First-principles data

AM05 gives monoclinic Au1 Na1 P2 [Cm, #8] a volume of 23 Å³ per atom.
PET-OMat-S (machine-learned potential) gives Mg3Zn2O5 [R-3m] a volume of 10 Å³ per atom.
optB86b-vdW predicts that hexagonal O1 Rb5 [P-6, #174] has a volume of 58 Å³ per atom.
r2SCAN+U predicts that orthorhombic Ca2 Co2 O5 [Ima2, #46] has a volume of 12 Å³ per atom. Experiment gives Ca2 Co2 O5 (Pbcm) a volume of 12.01 Å³/atom (300 K, diffraction).